Computed values

Within DFT-r2SCAN, AgIn<sub>4</sub> in I4/m is found to have a density of states within about 0.2 eV of the Fermi energy of 0.423 states/eV per atom.
ScRhInAl<sub>4</sub> in P4/mmm was studied in DFT-r2SCAN, where its indium 5p occupation number per atom equals 2.3, its occupied In 5p band center relative to the Fermi level equals -3.57 eV, its aluminum 3p occupation number per atom equals 2.1 and its occupied Al 3p band center relative to the Fermi level equals -3.78 eV.
Within r2SCAN+U+rVV10, Rb2MoI2Br4 in C2/m is found to have an energy above the ground-state hull of 74 meV/atom, a density ρ of 4.43 g/cm³ and a DFT+SOC formation energy of -1.181 eV atom⁻¹.
Within r2SCAN+rVV10 with HSE06 band edges, the 2D heterostructure WSi<sub>2</sub>N<sub>4</sub>/WSTe (remark: this method failed a lab check: barrier for holes) is found to have an E<sub>v</sub>(bottom layer) - E<sub>v</sub>(top layer) of 1.13 eV.
Within DFT-r2SCAN, a chemically disordered alloy of BaMo<sub>0.65</sub>W<sub>0.35</sub>O<sub>4</sub> in I4<sub>1</sub>/a is found to have an atomic volume of 16.8 Å³ per atom.
Within DFT-HSE06, interstitial B in amorphous MgAl2O4 (remark: this method failed its lab check; a learned potential made the glass) is found to have a site-to-site standard deviation of the ε(+3/+2) transition level relative to the valence band maximum of 0.46 eV, a site-to-site standard deviation of the ε(+2/+1) transition level relative to the valence band maximum of 0.29 eV and a site-to-site standard deviation of the ε(+3/+1) transition level relative to the valence band maximum of 0.32 eV.
Cr(110) on LaPO4(001) (monazite structure) was studied in r2SCAN+rVV10 (remark: this method failed a lab check: a work of adhesion's change between two substrates), where its work of interfacial separation per unit area equals 1.25 J/m², its work of adhesion (lesser of the work of separation and twice the metal surface energy) equals 1.25 J/m² and its contact angle (CA) equals 127 °.
As measured, V5O9 (P-1) has a formation enthalpy of -3393 kJ/mol (powder, 298.15 K, combustion calorimetry). Within DFT-HSE06, Magnéli phase V<sub>5</sub>O<sub>9</sub> in P-1 is found to have a ΔE<sub>f</sub> of -2.65 eV atom⁻¹.
Within DFT-r2SCAN, CuBe<sub>2</sub>GaS<sub>4</sub> in I-42m is found to have an in-plane electron effective mass m*<sub>ab</sub> of 0.65 mₑ and an electron effective mass along the c axis of 0.60 mₑ.
Within DFT-r2SCAN, wadsleyite (Mg<sub>2</sub>SiO<sub>4</sub>) is found to have a percent expansion of the a axis for 1% volume expansion of 0.29, an axial strain ε<sub>b</sub> (%) at a volume strain of 1% of 0.29 and a percent change in lattice parameter c per 1% change in volume of 0.42.
NaLi<sub>2</sub>I<sub>2</sub>Br in Cmc2<sub>1</sub> was studied in r2SCAN+rVV10, where its minimum Li–Br interatomic distance equals 2.51 angstrom, its minimum Li–I interatomic distance equals 2.75 angstrom and its minimum Na–Br interatomic distance equals 2.82 angstrom.
In experiments on unstrained Li2EuGeS4 (I-42m), the band gap is 2.54 eV. Within DFT-HSE06, Li<sub>2</sub>EuGeS<sub>4</sub> in I-42m ((100) in-plane biaxial strain of -0.75%) is found to have a calculated band gap of 1.64 eV.
Tl<sub>3</sub>MnCl<sub>7</sub> in P4/mbm was studied in r2SCAN+U+rVV10, where its saturation magnetic polarisation J<sub>s</sub> equals 0.12 T.
Within DFT-r2SCAN, SrPt<sub>2</sub>Zn<sub>9</sub> in I4<sub>1</sub>/amd is found to have a bulk modulus B<sub>0</sub> of 97 GPa.
Within DFT-r2SCAN, rutile-type IrO<sub>2</sub> (under uniaxial strain of +2% in the [110] direction, other dimensions fixed) is found to have a mean nearest-neighbour distance of 1.975 angstrom, a shortest center-to-vertex distance in the Ir coordination polyhedron of 1.957 angstrom and a maximum first-shell bond length around iridium of 2.011 angstrom.
Within r2SCAN+rVV10 with HSE06 band edges, Mg on In's site in Ag2InGaTe4 in I-4 (in the growth that favours it most) is found to have a defect formation energy of the 0 charge state for E<sub>F</sub> at the valence band edge of 0.71 eV and a defect formation energy of the -1 charge state for E<sub>F</sub> at the valence band edge of 0.75 eV.
Within r2SCAN+rVV10 with HSE06 band edges, the point defect F<sub>Te</sub> in ordered ZnTe<sub>0.25</sub>Se<sub>0.75</sub> in R3m (in the growth environment that most promotes this defect) is found to have a defect formation energy of the +1 charge state for E<sub>F</sub> at the valence band edge of 0.20 eV, a defect formation energy of the 0 charge state for E<sub>F</sub> at the valence band edge of 1.67 eV, a defect formation energy of the -1 charge state for E<sub>F</sub> at the valence band edge of 2.13 eV and a defect formation energy of the -2 charge state for E<sub>F</sub> at the valence band edge of 4.54 eV.
Ti<sub>4</sub>Nb<sub>3</sub>Bi in P4/mmm was studied in DFT-r2SCAN, where its mean net atomic charge of Ti from Bader analysis equals 0.78 e, its mean net atomic charge of Nb from Bader analysis equals -0.62 e and its mean net atomic charge of Bi from Bader analysis equals -1.26 e.
CsBeAsO<sub>4</sub> in Pna2<sub>1</sub> was studied in DFT-r2SCAN, where its bulk modulus B<sub>0</sub> equals 56 GPa.
Within r2SCAN+U+rVV10, CrSbI<sub>6</sub> in C2 is found to have a saturation magnetic polarisation J<sub>s</sub> of 0.11 T.
Zr3Pd2Al7 in R-3m was studied in DFT-r2SCAN, where its imaginary part of the interband dielectric function at 0.5 eV equals 41, its imaginary part of the interband dielectric function at 0.75 eV equals 35, its imaginary part of the interband dielectric function at 1 eV equals 25, its imaginary part of the interband dielectric function at 1.25 eV equals 28, its imaginary part of the interband dielectric function at 1.5 eV equals 28 and its imaginary part of the interband dielectric function at 2 eV equals 23.
Within DFT-HSE06, TlCoIrCl<sub>6</sub> in C2 is found to have a maximum absolute local magnetic moment on Co (atomic-sphere integration) of 2.68 μB.
Within r2SCAN+rVV10, Cs<sub>2</sub>PtSe<sub>2</sub> in Immm is found to have an energy above the ground-state hull of 0.0 meV/atom, an atomization energy per atom of 3.70 eV atom⁻¹, a density ρ of 6.52 g/cm³ and a DFT+SOC formation energy of -1.073 eV atom⁻¹.
Within r2SCAN+rVV10, AuScTe2 in P-421m is found to have a ∂E<sub>g</sub>/∂p of -23.6 meV/GPa, a calculated V(dE_g/dV) of 1.36 eV, a calculated direct-gap volume deformation potential a<sub>V</sub> of 1.33 eV and a hydrostatic bulk modulus of 57.9 GPa.
Within DFT-HSE06, TaTbBa2O6 in Fm-3m (remark: 4f levels left out) is found to have a calculated smallest direct band-gap energy E<sub>g</sub>,dir of 4.96 eV, a calculated E<sub>gap</sub> with SO coupling of 4.85 eV and a calculated lowest direct bandgap including spin-orbit interaction of 4.85 eV.
Ti<sub>2</sub>Nb<sub>4</sub>Mo<sub>3</sub> in P-3m1 was studied in DFT-r2SCAN, where its mean net atomic charge of Ti from Bader analysis equals 0.98 e, its mean net atomic charge of Nb from Bader analysis equals 0.15 e and its mean net atomic charge of Mo from Bader analysis equals -0.85 e.
Within DFT-r2SCAN, Ba3Bi2O8 in R-3m (remark: has imaginary modes) is found to have an electronic part of the relative permittivity (ε<sub>el</sub>) of 4.03, an optical index n of 2.01, a Δn of 0.063, a below-gap reflectance of 0.112, an electronic part of the polarisability (α<sub>el</sub>) of 29.0 Å³ per formula unit and a highest polar LO phonon frequency of 714 cm⁻¹.
Holes in GaSiTe in R-3m was studied in r2SCAN with spin–orbit coupling (remark: The undoped crystal's own electrons and holes change the coefficient by 10 μV/K or more up to 10¹⁸ per cm³ at 900 K, and the second set's often at heavier doping and lower temperature too. Those values hang on the gap, and on giving electrons and holes the same relaxation time. r2SCAN usually makes a gap too narrow. HSE06 gives these bands a gap of 1.08 eV), where its peak thermoelectric power factor per relaxation time at 300 K equals 3.1 ×10¹⁰ W/(m K² s), its peak thermoelectric power factor per relaxation time at 600 K equals 8.6 ×10¹⁰ W/(m K² s) and its peak thermoelectric power factor per relaxation time at 900 K equals 15 ×10¹⁰ W/(m K² s).
Within DFT-HSE06, C<sub>14</sub>H<sub>15</sub>BrN<sub>2</sub>O<sub>4</sub> in P2<sub>1</sub> is found to have a calculated smallest direct band-gap energy E<sub>g</sub>,dir of 5.13 eV and a calculated E<sub>gap</sub> with SO coupling of 4.99 eV.
CaBiCuSe3 in P21/m was studied in r2SCAN+rVV10, where its mean net atomic charge of Ca from Bader analysis equals 1.51 e, its mean net atomic charge of Bi from Bader analysis equals 1.21 e, its mean net atomic charge of Cu from Bader analysis equals 0.28 e and its mean net atomic charge of Se from Bader analysis equals -1.00 e.
Zr<sub>3</sub>IrGa<sub>3</sub> in Cmcm was studied in DFT-r2SCAN, where its ħω_p equals 3.40 eV, its rms Fermi velocity ⟨v_F²⟩^(1/2) equals 3.84 ×10⁵ m/s, its ρλ equals 18.3 ×10⁻¹⁶ Ω m², its ħω_p,min equals 2.73 eV, its largest principal plasma frequency equals 4.19 eV and its best-axis ρλ equals 12.5 ×10⁻¹⁶ Ω m².
BaNbSbO<sub>6</sub> in P-31c (at a temperature of 300 K) was studied in DFT-r2SCAN, where its lattice thermal conductivity along the a axis within a single 100 nm grain equals 3.7 W/(m K), its intragranular κ<sub>lat</sub> along the b axis (grain size 100 nm) equals 3.7 W/(m K) and its c-axis lattice thermal conductivity of a single 100 nm grain equals 1.8 W/(m K).